According to DFT (r2SCAN), Sc2HfRh3Si3 [Amm2] has a 400–700 nm absorption cross section per volume of a sphere in water in the small-particle limit of 13 μm²/μm³ and a 700–1350 nm absorption cross section per volume of a sphere in water in the small-particle limit of 5.6 μm²/μm³.
At the HSE06+SOC level, hole transport in GaZr2(PO4)3 [R-3c] (remark: The holes are so heavy that they may hop rather than move in bands, which the calculation assumes) shows a Seebeck coefficient (1e+18 cm⁻³ doping, 300 K) of 732 μV/K, a Seebeck coefficient (1e+19 cm⁻³ doping, 300 K) of 534 μV/K, a Seebeck coefficient (1e+20 cm⁻³ doping, 300 K) of 335 μV/K and a Seebeck coefficient (1e+21 cm⁻³ doping, 300 K) of 135 μV/K.
At the HISS+SOC level, KLuIn2Br6 [R3] shows an atomic volume of 38.2 Å^3/atom.
According to HSE06+SOC, CB electrons in W3MoSe4S4 [P-6m2] has a Seebeck coefficient (1e+18 cm⁻³ doping, 600 K) of -558 μV/K, a Seebeck coefficient (1e+19 cm⁻³ doping, 600 K) of -360 μV/K, a Seebeck coefficient (1e+20 cm⁻³ doping, 600 K) of -168 μV/K and a Seebeck coefficient (1e+21 cm⁻³ doping, 600 K) of -66 μV/K.
At the r2SCAN+rVV10 level, the 119Sn Mössbauer spectrum of Y6Sn2SbTe3 [C2/m] shows an isomeric shift of Sn referred to CaSnO3 or SnO2 of 1.86 mm/s, a nuclear quadrupole splitting of Sn of -0.09 mm/s, a zz component of the Sn electric-field-gradient tensor in its principal axis system of 1.12 ×10²¹ V/m² and a Sn-site field-gradient asymmetry parameter of 0.16.
At the r2SCAN+U level, KPbNiF6 [P312] shows a net spin moment of 0.00 μB per atom.
According to r2SCAN+U, Ba2NiReO6 [Fm-3m] has an atomic volume of 13.1 Å^3/atom.
At the r2SCAN with HSE06's shift level, amorphous aluminum hafnium oxynitride (Al0.8Hf0.2O0.64N0.64) (remark: a learned potential made the glass) shows a calculated Tauc-plot optical bandgap of 3.999 eV and a n at 633 nm of 2.017.
According to hybrid DFT (HSE06), NaSb [P2_1/c] has a calculated smallest direct band-gap energy E_g,dir of 1.11 eV, a calculated band-gap energy (incl. SOC) of 0.89 eV and a calculated direct band gap with SOC of 1.08 eV. As measured, it has a band gap of 0.8 eV (monoclinic, approximate).
At the SevenNet-0 (machine-learned potential) level, In3Ga3N5As [P3m1] shows a wavenumber of the lowest-lying optical phonon at the Brillouin zone centre (negative if imaginary) of 34.16 1/cm.
At the r2SCAN+rVV10 level, W2SO5 [P4mm] (+1.5% biaxial strain in the (110) plane) (remark: doubtful: it relaxed to a cell whose proportions differ from the given one's by over 8%) shows an atomic volume of 18.0 Å^3/atom.
At the r2SCAN+rVV10 level, RhBi2 [C2/m] shows a C44 of 27.8 GPa, a C55 of 5.1 GPa, a C66 of 14.6 GPa, a C15 of 1.5 GPa, a C25 of -8.3 GPa and a C35 of -2.5 GPa.
According to HSE06+SOC, hole transport in YBiO4 [I4_1/a] has a Seebeck coefficient (1e+18 cm⁻³ doping, 900 K) of 901 μV/K, a Seebeck coefficient (1e+19 cm⁻³ doping, 900 K) of 703 μV/K, a Seebeck coefficient (1e+20 cm⁻³ doping, 900 K) of 504 μV/K and a Seebeck coefficient (1e+21 cm⁻³ doping, 900 K) of 306 μV/K.
At the hybrid DFT (HSE06) level, LiSi2P3 [Imm2] shows an atomic volume of 18.9 Å^3/atom.
According to r2SCAN+rVV10, rock-salt PuAs has a shear modulus μ of 46.7 GPa, a Young's modulus of 114 GPa, a Poisson's ratio ν of 0.22, a D_calc of 10.2 g/cm³, an incompressibility K of 68.1 GPa and an A^U of 1.5. Experimentally, PuAs (Fm-3m) has a density of 10.39 g/cm³ (NaCl type, X-ray density, X-ray diffraction) and a bulk modulus of 69 GPa.
According to r2SCAN with hybrid band edges, amorphous BaSiO3 on SiGe (remark: a learned potential made the glass; this method failed its lab check) has a conduction-band offset ΔE_c (barrier for electrons) of 2.45 eV and a valence-band offset ΔE_v (barrier for holes) of 3.574 eV.
At the PET-OMat-S (machine-learned potential) level, ZnAlPTe [R3m] shows a wavenumber of the lowest-lying optical phonon at the Brillouin zone centre (negative if imaginary) of 61.89 1/cm, an average lattice thermal conductivity at room temperature of 16.15 W m-1 K-1, a basal-plane (⊥ c) lattice thermal conductivity at room temperature of 17.69 W m-1 K-1, a phonon thermal conductivity along the c-axis at room temperature of 13.06 W m-1 K-1 and a Tr(κ_L)/3 at room temperature with zero isotopic mass variance of 16.98 W m-1 K-1.
At the r2SCAN+rVV10 level, Cs3ZnCl5 [I4/mcm] shows a m_e* of 0.46 m_e.
At the PBE0 level, the Ge–N complex (Ge_Ga–N_O) in β-Ga2O3 [C2/m] (remark: Ge_Ga–N_O(+5) is lower with its parts further apart; Ge_Ga–N_O(+5) may not be converged; the host may rearrange around Ge_Ga–N_O(+3)) shows a (5+/3+) level relative to the valence band maximum of 0.94 eV.
According to DFT (r2SCAN), MoGaAl [P1] has a bare conduction-electron plasma energy E_p of 1.86 eV, a minimum unscreened plasma energy over polarizations of 1.65 eV, a lowest plasmon frequency of 18.47 eV, a total solar absorptance of an opaque surface of 49 %, a daylight transmittance of a 10 nm film of 21 % and a spectral width of the indefinite-permittivity range of 0.00 eV.
According to mBEEF, Ta2P3 [P-6m2] (on the lattice of Mo2P3) has a D(E) averaged from about 0.2 eV below to about 0.2 eV above E_F of 0.591 states/eV per atom.
At the DFT-LDA level, Al2GeSe [I-42d] (-0.8% biaxial strain in the (001) plane) shows a m_e* of 0.33 m_e.
According to DFT (r2SCAN), CuSeO3 [Pbca] has a shear modulus μ of 32.4 GPa, a Young's modulus of 83.1 GPa, a Poisson's ratio ν of 0.28, a D_calc of 4.93 g/cm³, an incompressibility K of 52.1 GPa and an A^U of 3.9.
According to r2SCAN+rVV10, YAuF6 [Pna21] has a D_calc of 5.59 g/cm³, an energy relative to competing phases of 14 meV/atom and a crystal binding energy relative to isolated atoms of 4.53 eV/atom.
At the DFT (r2SCAN) level, RbSc(SeO3)2 [P6_3mc] shows a shear modulus μ of 24.5 GPa, a Young's modulus of 60.9 GPa, a Poisson's ratio ν of 0.24, a D_calc of 3.80 g/cm³, an incompressibility K of 25.7 GPa and an A^U of 4.0.
At the DFT (r2SCAN) level, K2NpPuO6 [Fm-3m] shows a calculated bandgap of 1.08 eV.
At the r2SCAN+rVV10 level, scheelite-type NH4ReO4 [I4_1/a] shows a zz component of the O electric-field-gradient tensor in its principal axis system of 3.08 ×10²¹ V/m², an O-site field-gradient asymmetry parameter of 0.18, a magnitude of e²qQ/h at the O site of 1.91 MHz and a highest-frequency O NQR line of 0.568 MHz.
According to r2SCAN+rVV10, the (0001) surface plane of Y4Se2S [R-3m] (top layer Y, then Se) has a direction-averaged surface stress (tensile positive) of 0.4 N/m.
At the DFT (r2SCAN) level, TiPd3Al2 [P4/mmm] shows a shear modulus μ of 54.8 GPa, a Young's modulus of 148 GPa, a Poisson's ratio ν of 0.35, a D_calc of 7.94 g/cm³, an incompressibility K of 166 GPa and an A^U of 1.7.
At the DFT (PBEsol) level, TiRuO3 [R-3] shows an atomic volume of 10.2 Å^3/atom.
According to DFT (r2SCAN), CuAuO2 [C2/m] has a D(E_F) of 0.47 per eV per atom.
At the r2SCAN+rVV10 level, Tl3Sr2PaS6 [C2/m] shows an energy separation between the two highest valence bands of 0.46 eV.